Calculated properties

YBiSe2 in R-3m was studied in r²SCAN+rVV10, where its volume per atom equals 30.8 Å3/atom. IrAg$_2$RbCl$_8$ in P-1 was studied in r²SCAN+rVV10, where its volume per atom equals 24.8 Å3/atom. Zr3B2N2 in P-6m2 was studied in DFT-r2SCAN, where its volume per atom equals 11.3 Å3/atom. Within DFT-r2SCAN, GaZnNO in Pca2$_1$ is found to have a volume per atom of 11.6 Å3/atom. Within DFT-r2SCAN, Ir$_3$Y$_2$Ge$_5$ in Cmc2$_1$ is found to have a volume per atom of 17.7 Å3/atom. RuLa$_2$Si in R3m was studied in r²SCAN+rVV10, where its volume per atom equals 29.0 Å3/atom. Within BEEF-vdW, Co2Si in Pnma is found to have a volume per atom of 10.8 Å3/atom. In the lab, Co2Si (Pnma) shows a volume of 10.89 Å³/atom (diffraction). Zn$_2$Mg$_2$PbSeTe$_4$ in Cm was studied in PET-OMat-S+D3(BJ) (machine-learned potential), where its volume per atom equals 30.2 Å3/atom. Within HSEsol, Pb$_8$Li$_6$NaCl$_{24}$ in P-1 is found to have a volume per atom of 25.7 Å3/atom. Within r²SCAN-L, Y$_6$C$_2$NO$_3$ in C2/m (pressure: 6 GPa) is found to have a volume per atom of 14.3 Å3/atom. Zn$_2$Mg$_{10}$La in Fmmm was studied in DFT-r2SCAN, where its volume per atom equals 22.2 Å3/atom. Within DFT-r2SCAN, In5Ga2Sb3As4 in R3m (-2.4% uniaxial strain along [0001]) is found to have a volume per atom of 29.2 Å3/atom. Ti6C2ON3 in C2/m was studied in DFT-r2SCAN, where its volume per atom equals 9.8 Å3/atom. Within OFR2, Au$_2$Pt$_2$Mo in P-3m1 is found to have a volume per atom of 16.0 Å3/atom. Within DFT-r2SCAN, BaBS$_3$ in P1 is found to have a volume per atom of 25.8 Å3/atom. Within r²SCAN+rVV10, In$_4$HgBr$_4$ in C2/m is found to have a volume per atom of 33.6 Å3/atom.